Pd₃Pb intermetallic in Pm-3m was studied in rev-vdW-DF2, where its average DOS within approximately ±0.2 eV of the Fermi level equals 0.339 states/eV per atom, its mean Fermi velocity ⟨vF⟩ equals 2.300 10⁵ m/s, its Voigt–Reuss–Hill shear modulus equals 45.82 GPa, its Young's modulus (Voigt–Reuss–Hill average) equals 123.0 GPa, its elastic constant C11 equals 174.9 GPa and its elastic constant C12 equals 108.3 GPa.
Within DFT-LDA, the zirconium niobium carbide ZrNbC in R3m is found to have an average DOS within approximately ±0.2 eV of the Fermi level of 0.669 states/eV per atom and a mean Fermi velocity ⟨vF⟩ of 3.817 10⁵ m/s.
Within DFT-LDA, HfN in P63/mmc is found to have an average DOS within approximately ±0.2 eV of the Fermi level of 0.255 states/eV per atom, a Voigt–Reuss–Hill shear modulus of 179.5 GPa, a Young's modulus (Voigt–Reuss–Hill average) of 448.5 GPa, an elastic constant C11 of 574.7 GPa, an elastic constant C12 of 161.7 GPa and an elastic constant C13 of 151.3 GPa. In experiments on HfN (fcc, Fm-3m), the Young's modulus is 530 GPa. In experiments on HfN (rock salt, Fm-3m), the shear modulus is 174 GPa.
the zirconium tungsten nitride ZrWN in P3m1 (lattice fixed to that of ZrWC) was studied in DFT (PBEsol), where its average DOS within approximately ±0.2 eV of the Fermi level equals 0.385 states/eV per atom, its mean Fermi velocity ⟨vF⟩ equals 5.832 10⁵ m/s, its Voigt–Reuss–Hill shear modulus equals 106.7 GPa, its Young's modulus (Voigt–Reuss–Hill average) equals 273.7 GPa, its elastic constant C11 equals 380.8 GPa and its elastic constant C12 equals 82.83 GPa.
In3Al in P4/mmm was studied in WC, where its average DOS within approximately ±0.2 eV of the Fermi level equals 0.474 states/eV per atom and its mean Fermi velocity ⟨vF⟩ equals 10.34 10⁵ m/s.
the barium lead arsenide BaPb₂As₂ in P-3m1 (lattice fixed to that of BaCd₂As₂) was studied in DFT (PBE), where its average DOS within approximately ±0.2 eV of the Fermi level equals 0.227 states/eV per atom.
Within DFT (PBE), L12 Pt₃Sn ((001) in-plane biaxial strain of +2%) is found to have an average DOS within approximately ±0.2 eV of the Fermi level of 0.276 states/eV per atom and a mean Fermi velocity ⟨vF⟩ of 3.368 10⁵ m/s.
Within DFT (PBE), silver subfluoride (Ag₂F) in P-3m1 (-1% uniaxial strain parallel to [1-100]) is found to have an average DOS within approximately ±0.2 eV of the Fermi level of 0.119 states/eV per atom.
Within DFT (PBEsol), TaZn₂ intermetallic in Fd-3m is found to have an average DOS within approximately ±0.2 eV of the Fermi level of 0.404 states/eV per atom, a direction-averaged Drude plasma frequency of 3.939 eV and a direction-averaged resistivity scaling figure of merit (ρ0λ) of 15.49 10⁻¹⁶ Ω m².
Within PBEsol+SOC, Pt in Fm-3m is found to have an average DOS within approximately ±0.2 eV of the Fermi level of 1.581 states/eV per atom and a mean Fermi velocity ⟨vF⟩ of 4.060 10⁵ m/s.
Within DFT (PBEsol), AgPdSn₂ intermetallic in P-3m1 is found to have an average DOS within approximately ±0.2 eV of the Fermi level of 0.350 states/eV per atom, a mean Fermi velocity ⟨vF⟩ of 9.898 10⁵ m/s, a Voigt–Reuss–Hill shear modulus of 23.98 GPa, a Young's modulus (Voigt–Reuss–Hill average) of 66.25 GPa, an elastic constant C11 of 112.2 GPa and an elastic constant C12 of 92.69 GPa.
Within DFT (PBEsol), Pd in Fm-3m (+2.25% biaxial strain in the (001) plane) is found to have an average DOS within approximately ±0.2 eV of the Fermi level of 2.088 states/eV per atom, a mean Fermi velocity ⟨vF⟩ of 3.024 10⁵ m/s, a direction-averaged Drude plasma frequency of 7.506 eV, an ab-plane unscreened plasma frequency of 7.521 eV, an intraband plasma frequency ωp (E ∥ c) of 7.475 eV and a direction-averaged resistivity scaling figure of merit (ρ0λ) of 4.080 10⁻¹⁶ Ω m². Measurements on unstrained Pd (Fm-3m) find a plasma energy of 5.67 eV (from infrared Drude fit, optical) and a plasma energy of 6.5 eV (crystalline, Drude fit).
Within r2SCAN meta-GGA, TaMo in Pm-3m (on the lattice of WMo) is found to have an average DOS within approximately ±0.2 eV of the Fermi level of 0.526 states/eV per atom, a mean Fermi velocity ⟨vF⟩ of 8.778 10⁵ m/s, a direction-averaged Drude plasma frequency of 8.533 eV and a direction-averaged resistivity scaling figure of merit (ρ0λ) of 6.576 10⁻¹⁶ Ω m².
Within DFT (PBE), Mo in Im-3m is found to have an average DOS within approximately ±0.2 eV of the Fermi level of 0.614 states/eV per atom, a mean Fermi velocity ⟨vF⟩ of 8.069 10⁵ m/s, a direction-averaged Drude plasma frequency of 8.833 eV and a direction-averaged resistivity scaling figure of merit (ρ0λ) of 5.862 10⁻¹⁶ Ω m². When Mo (Im-3m) is measured, the plasma energy is 7.5 eV. When Mo (Im-3m) is measured, the product of resistivity and mean free path is 6.2 10⁻¹⁶ Ω m² (film, 295 K, by Fuchs' model, Fuchs-Sondheimer fit of resistivity against thickness).
A (111) film of Ni3Pd (about 8 Å thick, with Cu for the outermost Ni) was studied in DFT (PBEsol), where its average DOS within approximately ±0.2 eV of the Fermi level equals 1.271 states/eV per atom, its degree of spin polarisation around EF equals -70.40 % and its maximum local spin moment equals 0.645 Bohr magnetons.
shandite-type Ni₃Sn₂S₂ in R-3m (-2.4% uniaxial strain parallel to [0001]) was studied in DFT (PBEsol), where its average DOS within approximately ±0.2 eV of the Fermi level equals 0.472 states/eV per atom, its strain energy Es equals 4.479 meV/atom and its longitudinal stress in uniaxial tension (+) or compression (−) equals -3.929 GPa.